DFT results

KAsS2 [Pc]
functional: rev-vdW-DF2
average volume per atom: 28.6 Å³/atom

Mg6COF6 [Fm-3m]
functional: r²SCAN
density: 3.06 g/cm^3
E$_{compound}$ − E$_{competing}$ phases: 166 meV per atom
crystal binding energy relative to isolated atoms: 4.58 eV atom⁻¹

cubic Li$_3$Hg [Fm$\bar{3}$m, no. 225]
functional: r²SCAN
E$_f$: -0.28 eV atom⁻¹

orthorhombic Ni$_3$OsIr$_2$Pt$_2$ [Pmm2, no. 25]
functional: r²SCAN
magnetization M: 0.33 μB/atom

alpha-lithium antimonide
functional: WC
calculated electronic band gap: 0.42 eV
lab value: band gap 1.0 eV (α, Na3As type, thermal gap, approximate)

two-layer pseudowollastonite (calcium metasilicate)
functional: r²SCAN
average volume per atom: 13.2 Å³/atom
lab value: volume 13.27 Å³/atom (diffraction)

orthorhombic Cu$_2$AsS$_6$ [Pnnm, no. 58]
functional: r2SCAN+rVV10
density: 4.13 g/cm^3
crystal binding energy relative to isolated atoms: 3.40 eV atom⁻¹
density of states at the Fermi level: 0.37 per eV per atom

monoclinic (Cl$_2$O)(Cl$_2$)$_2$·H$_2$O [P2$_1$, no. 4]
functional: r2SCAN+D4
average volume per atom: 20.5 Å³/atom

orthorhombic CsZnMoF$_6$ [Imma, no. 74]
functional: GGA-PBE
calculated electronic band gap: 1.78 eV

trigonal Ta$_3$NbC$_2$ [P3m1, no. 156]
functional: PET-OMat-S (machine-learned potential)
elastic stiffness coefficient c$_{44}$: 84.00 GPa
Poisson's ratio from the Hill-averaged bulk and shear moduli: 0.296
polycrystalline longitudinal elastic wave velocity v$_l$: 5.329 km s⁻¹
polycrystalline transverse sound velocity: 2.871 km s⁻¹
θ$_D$^el: 395.5 K

hexagonal Zr$_3$Ni$_3$Zn$_3$H$_2$ [P$\bar{6}$2m, no. 189]
functional: r²SCAN
density: 7.52 g/cm^3
crystal binding energy relative to isolated atoms: 4.10 eV atom⁻¹
density of states at the Fermi level: 0.71 per eV per atom

tetragonal germanium dioxide, biaxially strained by -3.6% in the (001) plane
functional: HSE
calculated min. direct gap: 4.024 eV
lab value: unstrained GeO2 (rutile, P42/mnm): band gap 4.68 eV (10 K, optical absorption)

tetragonal Ba$_2$SnTcO$_6$ [P4/mmm, no. 123]
functional: HSE
calculated electronic band gap: 1.94 eV

trigonal AcSbSiO$_6$ [P312, no. 149]
functional: HSE
calculated electronic band gap: 5.46 eV

rhombohedral aluminum carbide [R$\bar{3}$m, no. 166], biaxially strained by +0.5% in the (0001) plane
functional: PET-MAD-S 1.6 (machine-learned potential)
strain energy per atom: 0.676 meV per atom
⟨σ$_∥$⟩ (tension positive): 1.913 GPa

trigonal Cd$_3$SnTe [P3m1, no. 156]
functional: r2SCAN+rVV10
density: 7.01 g/cm^3
E$_{compound}$ − E$_{competing}$ phases: 139 meV per atom
crystal binding energy relative to isolated atoms: 2.06 eV atom⁻¹
density of states at the Fermi level: 0.27 per eV per atom